First-principles data

Crystal; Symmetry; Theory; Remark; Result; lab value
hexagonal La15Ge9O; P6_3mc, no. 186; r2SCAN meta-GGA; -; "hull distance 33 meV per atom; energy of cohesion 4.90 eV atom⁻¹; DOS at the Fermi level 0.58 per eV per atom; unenhanced Sommerfeld coefficient γ 34.0 mJ/(mol K²); theoretical density 6.27 g/cm^3"; -
Tl2MnBr4Cl; P4/mmm; r2SCAN+U+rVV10; -; "hull distance 77 meV per atom; DOS at the Fermi level 0.16 per eV per atom; unenhanced Sommerfeld coefficient γ 2.96 mJ/(mol K²); theoretical density 5.46 g/cm^3; ΔHf (incl. SOC) -0.937 eV atom⁻¹"; -
Sr2Cu7; R-3m; r2SCAN meta-GGA; -; "hull distance 56 meV per atom; energy of cohesion 3.43 eV atom⁻¹; DOS at the Fermi level 0.41 per eV per atom; unenhanced Sommerfeld coefficient γ 8.73 mJ/(mol K²); theoretical density 6.83 g/cm^3"; -
LaRhAl; P-62m; r2SCAN meta-GGA; -; "hull distance 38 meV per atom; energy of cohesion 5.15 eV atom⁻¹; DOS at the Fermi level 0.84 per eV per atom; unenhanced Sommerfeld coefficient γ 5.91 mJ/(mol K²); theoretical density 7.10 g/cm^3"; -
hexagonal NiLaSi; P-6m2, no. 187; r2SCAN meta-GGA; -; "hull distance 35 meV per atom; energy of cohesion 5.14 eV atom⁻¹; DOS at the Fermi level 0.73 per eV per atom; unenhanced Sommerfeld coefficient γ 5.16 mJ/(mol K²); theoretical density 6.07 g/cm^3"; NiLaSi (I41md): Sommerfeld coefficient 8.88 mJ/(mol K²) (from the normal-state heat capacity, on a polycrystal)
tetragonal Ga3AuCu4La2; P-4m2, no. 115; r2SCAN meta-GGA; -; "hull distance 65 meV per atom; energy of cohesion 3.99 eV atom⁻¹; DOS at the Fermi level 0.57 per eV per atom; unenhanced Sommerfeld coefficient γ 13.4 mJ/(mol K²); theoretical density 8.35 g/cm^3; ΔHf (incl. SOC) -0.457 eV atom⁻¹"; -
Y2Pd6As3; P-62m; r2SCAN meta-GGA; -; "hull distance 47 meV per atom; energy of cohesion 4.61 eV atom⁻¹; DOS at the Fermi level 0.38 per eV per atom; unenhanced Sommerfeld coefficient γ 9.8 mJ/(mol K²); theoretical density 8.60 g/cm^3"; -
tetragonal CuPd6Mo; P4/mmm, no. 123; r2SCAN meta-GGA; -; "hull distance 2 meV per atom; energy of cohesion 4.36 eV atom⁻¹; DOS at the Fermi level 0.54 per eV per atom; unenhanced Sommerfeld coefficient γ 10.08 mJ/(mol K²); theoretical density 11.42 g/cm^3"; -
rhombohedral NiYSi2; R-3m, no. 166; r2SCAN meta-GGA; -; "hull distance 69 meV per atom; energy of cohesion 5.33 eV atom⁻¹; DOS at the Fermi level 0.30 per eV per atom; unenhanced Sommerfeld coefficient γ 2.84 mJ/(mol K²); theoretical density 5.15 g/cm^3"; -
monoclinic ReCsH2Br8; C2/m, no. 12; r2SCAN+rVV10; -; "hull distance 36 meV per atom; energy of cohesion 2.73 eV atom⁻¹; DOS at the Fermi level 0.27 per eV per atom; unenhanced Sommerfeld coefficient γ 7.7 mJ/(mol K²); theoretical density 4.48 g/cm^3; ΔHf (incl. SOC) -0.617 eV atom⁻¹"; -
monoclinic Pt3RhSb4; P2/m, no. 10; r2SCAN meta-GGA; -; "hull distance 10 meV per atom; energy of cohesion 4.53 eV atom⁻¹; DOS at the Fermi level 0.41 per eV per atom; unenhanced Sommerfeld coefficient γ 7.76 mJ/(mol K²); theoretical density 11.96 g/cm^3; ΔHf (incl. SOC) -0.424 eV atom⁻¹"; -
tetragonal Ru2CrNb3; P4/mmm, no. 123; r2SCAN meta-GGA; -; "hull distance 58 meV per atom; energy of cohesion 6.08 eV atom⁻¹; DOS at the Fermi level 0.55 per eV per atom; unenhanced Sommerfeld coefficient γ 7.86 mJ/(mol K²); theoretical density 9.58 g/cm^3"; -
orthorhombic Cu3PtPd4; Immm, no. 71; r2SCAN meta-GGA; -; "hull distance 51 meV per atom; energy of cohesion 4.28 eV atom⁻¹; DOS at the Fermi level 0.79 per eV per atom; unenhanced Sommerfeld coefficient γ 14.80 mJ/(mol K²); theoretical density 12.25 g/cm^3; ΔHf (incl. SOC) -0.060 eV atom⁻¹"; -
hexagonal Ru2AmBa3O9; P6_3/mmc, no. 194; r2SCAN meta-GGA; -; "hull distance 0.0 meV per atom; energy of cohesion 5.51 eV atom⁻¹; DOS at the Fermi level 0.13 per eV per atom; unenhanced Sommerfeld coefficient γ 4.5 mJ/(mol K²); theoretical density 7.46 g/cm^3"; -
tetragonal FeWV; P4/nmm, no. 129; r2SCAN meta-GGA; -; "hull distance 54 meV per atom; energy of cohesion 5.83 eV atom⁻¹; DOS at the Fermi level 0.44 per eV per atom; unenhanced Sommerfeld coefficient γ 3.09 mJ/(mol K²); theoretical density 11.68 g/cm^3; ΔHf (incl. SOC) -0.051 eV atom⁻¹"; -
tetragonal AgIrBa2N; P4/mmm, no. 123; r2SCAN+rVV10; -; "hull distance 0.0 meV per atom; energy of cohesion 4.57 eV atom⁻¹; DOS at the Fermi level 0.37 per eV per atom; unenhanced Sommerfeld coefficient γ 4.35 mJ/(mol K²); theoretical density 7.84 g/cm^3; ΔHf (incl. SOC) -0.559 eV atom⁻¹"; -
monoclinic PaCr2Na2S6; C2/m, no. 12; r2SCAN meta-GGA; -; "hull distance 27 meV per atom; energy of cohesion 4.44 eV atom⁻¹; DOS at the Fermi level 0.39 per eV per atom; unenhanced Sommerfeld coefficient γ 10.0 mJ/(mol K²); theoretical density 4.05 g/cm^3; ΔHf (incl. SOC) -1.429 eV atom⁻¹"; -
tetragonal Ir4MgSr2Ge3; P-4m2, no. 115; r2SCAN meta-GGA; -; "hull distance 11 meV per atom; energy of cohesion 5.18 eV atom⁻¹; DOS at the Fermi level 0.35 per eV per atom; unenhanced Sommerfeld coefficient γ 8.2 mJ/(mol K²); theoretical density 10.39 g/cm^3; ΔHf (incl. SOC) -0.613 eV atom⁻¹"; -
orthorhombic Tm5Sb3; Pnma, no. 62; r2SCAN+rVV10; 4f levels left out; "hull distance 0.0 meV per atom; DOS at the Fermi level 0.62 per eV per atom; unenhanced Sommerfeld coefficient γ 11.68 mJ/(mol K²); theoretical density 9.57 g/cm^3; ΔHf (incl. SOC) -1.045 eV atom⁻¹"; -
cubic IrCaAs; P2_13, no. 198; r2SCAN meta-GGA; -; "hull distance 34 meV per atom; energy of cohesion 4.88 eV atom⁻¹; DOS at the Fermi level 0.20 per eV per atom; unenhanced Sommerfeld coefficient γ 1.41 mJ/(mol K²); theoretical density 7.86 g/cm^3; ΔHf (incl. SOC) -0.836 eV atom⁻¹"; -
tetragonal Pt2CrNb; P4/mmm, no. 123; r2SCAN meta-GGA; -; "hull distance 81 meV per atom; energy of cohesion 5.83 eV atom⁻¹; DOS at the Fermi level 0.85 per eV per atom; unenhanced Sommerfeld coefficient γ 8.04 mJ/(mol K²); theoretical density 14.6 g/cm^3; ΔHf (incl. SOC) -0.506 eV atom⁻¹"; -
hexagonal GaRhTa; P6_3/mmc, no. 194; r2SCAN meta-GGA; -; "hull distance 45 meV per atom; energy of cohesion 5.97 eV atom⁻¹; DOS at the Fermi level 0.56 per eV per atom; unenhanced Sommerfeld coefficient γ 3.99 mJ/(mol K²); theoretical density 12.99 g/cm^3; ΔHf (incl. SOC) -0.553 eV atom⁻¹"; -
tetragonal Sn12YCa3; P4/mmm, no. 123; r2SCAN meta-GGA; -; "hull distance 56 meV per atom; energy of cohesion 3.47 eV atom⁻¹; DOS at the Fermi level 0.37 per eV per atom; unenhanced Sommerfeld coefficient γ 13.9 mJ/(mol K²); theoretical density 6.42 g/cm^3; ΔHf (incl. SOC) -0.370 eV atom⁻¹"; -
tetragonal AuPd15Hf4; P4/mmm, no. 123; r2SCAN meta-GGA; -; "hull distance 0.0 meV per atom; energy of cohesion 5.26 eV atom⁻¹; DOS at the Fermi level 0.20 per eV per atom; unenhanced Sommerfeld coefficient γ 9.4 mJ/(mol K²); theoretical density 13.21 g/cm^3; ΔHf (incl. SOC) -0.745 eV atom⁻¹"; -